r²SCAN+rVV10 predicts that the (001) face of cesium aluminum chloride (CsAlCl4) (space group Pnma) (Cl termination above Cl and CsCl2) has a surface energy per unit area of 0.1 J/m^2.
r²SCAN + SOC predicts that ZrCrAs (space group P-62m) has a spin-only saturation magnetization μ₀M_s of 0.58 T.
r²SCAN with HSE06 band edges predicts that a substitutional Sn impurity at the In site in indium titanate (In2TiO5) (space group Pnma) (4c site (0.17, 0.25, 0.74), most favorable growth conditions for this defect) has a defect formation energy at mid-gap of -1.22 eV.
r²SCAN+rVV10 gives I4/m Nb5Se4(100) on Imma Ca3GeO(121) a minimum interfacial distance of 3.01 Å and an interfacial dipole of 1.85 eV.
r²SCAN+rVV10 predicts that WNb2S2Se4 (space group P3m1) (remark: without LO-TO splitting) has a maximum zone-center phonon frequency (no LO-TO splitting) of 383 cm^-1.
r²SCAN+rVV10 gives CaInSn2Te4 (space group P2/m) a shear modulus of 20.7 GPa, an elastic modulus (E) of 53.9 GPa, a Poisson coefficient of 0.30, a density of 5.92 g cm⁻³, a K of 45.0 GPa and an elastic anisotropy index Aᵁ of 1.7.
r2SCAN meta-GGA predicts that Y2GeWO8 (space group I-4) has a mean atoms-in-molecules (AIM) charge on Y of 2.32 e, a mean atoms-in-molecules (AIM) charge on Ge of 2.46 e, a mean atoms-in-molecules (AIM) charge on W of 3.06 e and a mean atoms-in-molecules (AIM) charge on O of -1.27 e.
r2SCAN meta-GGA gives Nb4VSn2 (space group R-3m) a mean Bader basin volume V_Bader of Nb of 17.6 Å^3, a mean Bader basin volume V_Bader of V of 13.5 Å^3 and a mean Bader basin volume V_Bader of Sn of 22.9 Å^3.
r2SCAN meta-GGA gives BaMg6Au4 (space group P-6m2) a DOS at E_F with SOC of 0.49 per eV per atom.
a hydrogen-like model (on r²SCAN's band mass) predicts that a substitutional Be impurity at the Al site in ordered Ga0.5Al0.5Sb (space group R3m) (remark: a hydrogen-like estimate) has an ionization energy of the deepest defect level, measured from the nearer band edge of 0.03 eV and a Be acceptor binding energy measured from the VBM of 0.03 eV.
r²SCAN0 predicts that a neutral Hg vacancy (site 1 of 2) in Hg2Zn5S6Te (space group R3m) (cell size N_atoms = 42) (remark: doubtful) has a total spin moment m_s of the cell of 0.000 μB.
HSE06 hybrid DFT gives ScGaCO (space group R-3m) (in the ScAlCO lattice) a calculated minimum vertical band gap of 2.393 eV.
linear response in r²SCAN gives palladium monosilicide (PdSi) (space group P2_13) a λ of 0.40.
full matrix elements in PBEsol, on HSE06's bands predicts that scheelite strontium tungstate (space group I4_1/a) (carriers: electrons) has an electron mobility μ_e (full matrix elements) of 2 cm2/V·s.
r²SCAN+U predicts that Ag2Ni4MnFePd2(PO4)6 (space group C2) has a density of 5.00 g cm⁻³.
r2SCAN meta-GGA predicts that PuMnBe2H8 (space group P-31m) has a principal component of the electric field gradient at the manganese site of 2.91 ×10²¹ V/m², an asymmetry parameter of the electric field gradient at Mn of 0.46, an absolute value of eQV_zz/h at the manganese nucleus of 23.2 MHz, a highest ν_NQR(Mn) of 6.70 MHz, a principal component of the electric field gradient at the beryllium site of 0.60 ×10²¹ V/m² and an asymmetry parameter of the electric field gradient at Be of 0.03.
r²SCAN+rVV10 gives ordered GeTe0.75Se0.25 (space group P2/c) (remark: has imaginary modes; without LO-TO splitting) a maximum zone-center phonon frequency (no LO-TO splitting) of 189 cm^-1.
r²SCAN+U gives Co3NbO8 (space group Cc) an energy above the convex hull of 164 meV/atom and a density of 5.29 g cm⁻³.
r²SCAN and r²SCAN+rVV10 predicts that InAl3Te4 (space group P6_3mc) has a high-frequency dielectric constant ε_∞ of 7.39, an ionic contribution to the dielectric constant of 1.61, a refractive index of 2.72, a birefringence magnitude of 0.320, a normal-incidence reflectance below the band gap of 0.214 and an electronic dipole polarizability of 42.0 Å³ per formula unit.
r2SCAN meta-GGA gives ordered Ba0.5Sr0.5Si2 (space group Pnma) (for T = 300 K) a lattice thermal conductivity of 1.0 W/(m·K), an isotopically pure κ_ph of 1.0 W/(m·K), a lattice thermal conductivity κ_L for 100 nm grains of 0.80 W/(m·K), a lattice thermal diffusivity (D_lat) of 0.76 mm²/s, a C_V/V of 1.33 MJ/(m³ K) and an anharmonic phonon line width in % of frequency (heat-capacity-weighted average) of 3.2.
In the lab, PbSe (Fm-3m) shows a volume of 28.71 Å³/atom (diffraction). DFT (PBEsol) gives lead(II) selenide (PbSe) (space group P6_3/mmc) a volume per atom of 29 Å^3/atom.
HSEsol predicts that LiAg4Zn7In4Te16 (space group I-4) has a volume per atom of 30 Å^3/atom.
HSE06 + SOC gives conduction-band electrons in Cu2CdSiSe3S (space group Cm) a Seebeck coefficient at 900 K and a carrier concentration of 1e+18 cm⁻³ of -410 μV K⁻¹, a Seebeck coefficient at 900 K and a carrier concentration of 1e+19 cm⁻³ of -221 μV K⁻¹ and a Seebeck coefficient at 900 K and a carrier concentration of 1e+20 cm⁻³ of -89 μV K⁻¹.
r²SCAN+rVV10 gives TlInZrSe3 (space group P2_1/m) an energy above the convex hull of 17 meV/atom, an E_coh per atom of 4.19 eV/atom, a density of 6.54 g cm⁻³ and a formation energy per atom including spin-orbit coupling of -0.988 eV/atom.
r²SCAN+rVV10 shifted to the HSE06 gap predicts that C10H10N2S6 (space group P-1) has a calculated absorption threshold measured from the band-gap energy of 0.05 eV, a direct optical absorption onset E_onset at 10 μm⁻¹ of 1.61 eV, an α_dir(589 nm) of 28 per μm and a theoretical maximum power conversion efficiency of a 0.5 μm thick solar cell from direct absorption of 31.6 %.
r²SCAN+U gives Na6FeCl8 (space group Fm-3m) a volume per atom of 23 Å^3/atom.
strained cells' stresses (r²SCAN+rVV10) gives lead metastannate (PbSnO3) (space group R-3) a longitudinal elastic constant c_l (input to AMSET) of 56 GPa.
HSE06 hybrid DFT predicts that SrMg2ZnF8 (space group Cmmm) has a calculated E_g (direct) of 8.17 eV and a calculated E_g (with SOC) of 7.98 eV.
HSE06 with r²SCAN's spin-orbit shift gives monolayer LaOBr stacked on monolayer BiI3 a calculated energy gap of BiI3 of 2.16 eV and a calculated energy gap of LaOBr of 5.54 eV.
r²SCAN shifted to the HSE06 gap gives Rb3IrH6 (space group Fm-3m) a direct optical absorption onset E_onset at 10 μm⁻¹ of 5.68 eV, an α_dir(589 nm) of 0.00 per μm and a theoretical maximum power conversion efficiency of a 0.5 μm thick solar cell from direct absorption of 0.0 %.
AM05 predicts that SrIn2I4 (space group C2/m) has a volume per atom of 45 Å^3/atom.
HSE06 hybrid DFT predicts that TiNb7Si8O32 (space group I-42m) has a volume per atom of 11 Å^3/atom.